{"compound": "LuNi2B2C (lutetium nickel borocarbide)", "space_group": "I4/mmm, tetragonal", "experiment": "C33 = 306.8 GPa (77 K, ultrasonic phase method), C44 = 59.7 GPa (77 K, ultrasonic phase method), C66 = 157.1 GPa (77 K, ultrasonic phase method)", "method": "optB88-vdW", "elastic stiffness c33 [GPa]": 306, "elastic stiffness c44 [GPa]": 55.4, "elastic stiffness c66 [GPa]": 139}
{"compound": "CaP (calcium monophosphide)", "space_group": "P-62m, hexagonal", "system": "substitutional antimony impurity at the phosphorus site (Sb_P) (site 2 of 2), on 1 of 36 sublattice sites", "method": "HSE06", "calculated max. energy gap near E_F [eV]": 0.979, "calculated E_LUMO − E_HOMO [eV]": 0.979}
{"compound": "K2TeBr4", "space_group": "I4/mmm", "system": "on the lattice of K2TeI4", "method": "r2SCAN", "average nearest-neighbour interatomic distance [Å]": 3.055, "d_avg (Br site to first-shell neighbours) [Å]": 2.788}
{"compound": "SrCu", "space_group": "Pnma", "method": "r2SCAN", "DOS at the Fermi level [per eV per atom]": 0.54}
{"compound": "Ge1 Si1 Ta4 V6", "space_group": "P-3m1, trigonal", "method": "SCAN", "mean density of states in a window of roughly ±0.4 eV centred on E_F [states/eV per atom]": 1.023}
{"compound": "Nb3 S1", "space_group": "I-42m, tetragonal", "method": "r2SCAN", "average QTAIM charge of Nb [e]": 0.52, "average QTAIM charge of S [e]": -1.56}
{"compound": "As2 Cu1 Sr2", "space_group": "C2/m, monoclinic", "method": "r2SCAN+rVV10", "average Bader volume of Sr [Å3]": 19.7, "average Bader volume of Cu [Å3]": 18.4, "average Bader volume of As [Å3]": 32.7}
{"compound": "Ag5 Cs1 Te3", "space_group": "P42/mnm, tetragonal", "method": "r2SCAN+D4", "formation energy per atom [eV per atom]": -0.35}